Computed values

Compound, Symmetry, System, Functional, Remark, Theoretical VBM–CBM gap [eV], lab value
Sr₂GeAsP, "P2₁/m, no. 11", -, hybrid DFT (HSE06), -, 0.0, -
vimsite (calcium metaborate dihydrate), -, -, hybrid DFT (HSE06), -, 7.6, -
KHg2InSe4, I222, -, hybrid DFT (HSE06), -, 2.1, -
Ho₂InSe, "P4/nmm, no. 129", -, DFT (r2SCAN), 4f levels left out, 0.0, -
K₂Rb₂SeTe, "R3m, no. 160", -, DFT (r2SCAN), -, 2.3, -
copper indium sulfide, "Fdd2, no. 43", I-42d order, hybrid DFT (HSE06), -, 1.2, CuInS2 (I-42d): band gap = 1.5 eV (optical absorption and thermoreflectance)
RbNa₃Cu₂As₂, "Pm, no. 6", -, hybrid DFT (HSE06), -, 1.1, -
MgTi₂Ir₂, -, "(101)-cut slab, about 11 Å thick (on the ordered crystal's own axes), with Rh for the outermost Ir", HSE03, -, 0.0, -